{"compound": "Dy4Bi2S9", "space_group": "Pnma, No. 62", "method": "HSE06 hybrid DFT", "remark": "4f levels left out", "theoretical bandgap [eV]": 1.7}
{"compound": "MgSiO3", "space_group": "Pna21, No. 33", "method": "HSE06 hybrid DFT", "theoretical bandgap [eV]": 6.8, "lab value": "MgSiO3 (enstatite, Pbca): band gap 8.8 eV (300 K, normal-incidence specular reflectance)"}
{"compound": "Tl2PdSe2", "space_group": "Pm-3m, No. 221", "method": "HSE06 hybrid DFT", "theoretical bandgap [eV]": 0.2}
{"compound": "Zr(O1−xTex)2 (x = 0.031)", "space_group": "P21/c, No. 14", "system": "randomly mixed alloy", "method": "HSE06 hybrid DFT", "remark": "The cell didn't keep the structure that is given, since its atoms moved up to 0.9 Å from their sites, so its values are those of a distorted form", "theoretical bandgap [eV]": 3.3}
{"compound": "ordered W0.5Mo0.5S2", "space_group": "Pmma, No. 51", "method": "HSE06+D3", "theoretical bandgap [eV]": 1.2, "lab value": "W0.5Mo0.5S2 (alloy, P63/mmc): band gap 1.4 eV (photoluminescence at ambient conditions)"}
{"compound": "Y3Pd8Au", "space_group": "R3m, No. 160", "method": "r2SCAN meta-GGA", "theoretical bandgap [eV]": 0.0}
{"compound": "Ba4MgGe2N6", "space_group": "Fddd, No. 70", "method": "HSE06 hybrid DFT", "theoretical bandgap [eV]": 2.8}
{"compound": "Na2ZnRhO4", "space_group": "P2/c, No. 13", "method": "HSE06 hybrid DFT", "theoretical bandgap [eV]": 1.7}
{"compound": "Hg3SSe2", "space_group": "P3m1, No. 156", "system": "at 2 GPa", "method": "r2SCAN meta-GGA", "theoretical bandgap [eV]": 0.0}
{"compound": "InSb2Se", "space_group": "C2/m, No. 12", "method": "HSE06 hybrid DFT", "theoretical bandgap [eV]": 0.2}
{"compound": "Au4AgSb", "space_group": "Cmmm, No. 65", "method": "SG4", "theoretical bandgap [eV]": 0.0}
{"compound": "TiNb2As", "space_group": "I-4, No. 82", "method": "r2SCAN meta-GGA", "theoretical bandgap [eV]": 0.0}
{"compound": "MnCoCd2", "space_group": "P4/mmm, No. 123", "method": "DFT (PBEsol)", "theoretical bandgap [eV]": 0.0}
{"compound": "AgBC4N4", "space_group": "P-43m, No. 215", "method": "B1WC", "theoretical bandgap [eV]": 5.8}
{"compound": "Na2MgZrSeS3", "space_group": "P1", "method": "HSE12s", "theoretical bandgap [eV]": 1.7}
{"compound": "CuZrI6", "space_group": "C2", "method": "HSE06 hybrid DFT", "theoretical bandgap [eV]": 1.0}